DFT results

Calculations on orthorhombic Br₂InTl (Pmmn) with r²SCAN+rVV10 yield a density of 6.18 g/cm3, a formation energy with respect to competing phases of 12 meV per atom and a cohesive energy Ec of 2.83 eV/atom. Calculations on tetragonal PbSnTe₄Tl₂ (I-42m) with HSE06 hybrid DFT yield a calculated direct band gap of 0.95 eV. With r2SCAN meta-GGA, we obtain for CsMnIO6 (P312) a density of 4.52 g/cm3, a formation energy with respect to competing phases of -1 meV per atom and a cohesive energy Ec of 3.71 eV/atom. With DFT (PBEsol), we obtain for delafossite CuLaO₂ (R-3m) a cell volume per atom of 18 Å3/atom. As measured, it has a volume of 18.10 Å³/atom (diffraction). With r2SCAN meta-GGA, we obtain for delafossite CuO₂Sc (R-3m) an optical dielectric constant of 5.53. Calculations on rhombohedral CoNiO₃ (R-3m) with r2SCAN meta-GGA yield a calculated electronic band gap of 1.0 eV. With r2SCAN meta-GGA, we obtain for NiAs-type CoSb a maximum on-site magnetic moment of 0.72 Bohr magnetons, a magnetisation μ0M of 0.00 T, a magnitude of the spin polarisation of the Fermi-level density of states of 0.0 % and an energy of the lowest non-ferromagnetic order relative to the ferromagnetic state of -14 meV per magnetic atom. Calculations on hexagonal N₃RuTa₂ (P-62m) with DFT (PBEsol) yield a minimum optical phonon frequency ω_min at the Γ point (imaginary modes negative) of 68.00 cm-1. Calculations on monoclinic HfN₂OSi (Cm) with SevenNet-0 (machine-learned potential) yield a minimum optical phonon frequency ω_min at the Γ point (imaginary modes negative) of 124.5 cm-1. Calculations on hexagonal IrLaSn (P-62m) with r2SCAN meta-GGA yield a density of 10.80 g/cm3, a formation energy with respect to competing phases of -57 meV per atom, a cohesive energy Ec of 5.66 eV/atom and a density of states at the Fermi level of 0.70 per eV per atom. Calculations on the (001) facet of tetragonal GaN₃Sc₂ (I4/mmm) (6.6 Å film) with DFT (PBEsol) yield a conduction band minimum below the vacuum level of 2.6 eV. Calculations on PdSb2 (Pa-3) (on the lattice of AuSb2) with DFT (PBEsol) yield a calculated electronic band gap of 0.0 eV. Experiment gives unstrained PdSb2 (Pa-3) a band gap of 0 eV (a metal, no gap). Calculations on cubic AuGa₂ (Fm-3m) (at 10 GPa) with MACE-MPA-0 (machine-learned potential) yield a cell volume per atom of 18 Å3/atom. In the lab, AuGa2 (Fm-3m) at ambient pressure shows a volume of 18.57 Å³/atom (diffraction). Calculations on tetragonal BeCuS₂ (P-4m2) with PET-OMat-S (machine-learned potential) yield a minimum optical phonon frequency ω_min at the Γ point (imaginary modes negative) of 134.0 cm-1. With r2SCAN meta-GGA, we obtain for BaAl4 (I4/mmm) a ΔEf of -0.3 eV/atom. In the lab, it shows a formation enthalpy of -28 kcal/mol (298 K). With HSE06 hybrid DFT, we obtain for alpha-LiNH2 (I-4) a calculated direct band gap of 5.16 eV. Calculations on Pb2SnSSe2 (I4mm) with r2SCAN meta-GGA yield a calculated electronic band gap of 0.3 eV. Calculations on monoclinic BCsCuF₆ (P2₁/m) with a learned potential, on a structure that the potential relaxed and DFT didn't yield a MLIP-relaxed volume (no DFT relaxation) of 15.93 Å3/atom, an energy of formation ΔEf from a machine-learned interatomic potential at the geometry optimized with that potential rather than DFT of -2.759 eV/atom and an energy relative to competing phases from a machine-learning potential, on a geometry optimized with the potential but not with DFT of 49 meV per atom. With DFT (PBEsol), we obtain for tetragonal C₃NbTaV (I4mm) an elastic stiffness c33 of 656.9 GPa, an elastic stiffness c44 of 174.6 GPa, a Voigt-Reuss-Hill Poisson ratio ν_VRH of 0.224, a longitudinal wave speed cL in a polycrystal of 7.947 km/s, a vt (polycrystal) of 4.740 km/s and an elastic Debye temperature θD of 716.1 K. Calculations on SrCeO3 (Pnma) with r2SCAN meta-GGA yield a magnetic moment of 0.0 Bohr magnetons per atom. Calculations on monoclinic AlBa₂Se₅Y (P2₁/m) with r²SCAN+rVV10 yield a density of 4.85 g/cm3, a formation energy with respect to competing phases of 84 meV per atom and a cohesive energy Ec of 4.85 eV/atom. With PET-OMAD-S (machine-learned potential), we obtain for orthorhombic GeSi₂Sn (Pmm2) (+0.75% biaxial strain in the (001) plane) a minimum optical phonon frequency ω_min at the Γ point (imaginary modes negative) of 72.00 cm-1. With r2SCAN meta-GGA, we obtain for orthorhombic AuCaMg (Pnma) a ratio of the second-largest to the largest principal plasma energy of 0.96. With DFT (PBE), we obtain for hexagonal SnTi₂ (P6₃/mmc) a density of 6.45 g/cm3, a formation energy with respect to competing phases of 2 meV per atom, a cohesive energy Ec of 4.91 eV/atom and a density of states at the Fermi level of 0.34 per eV per atom.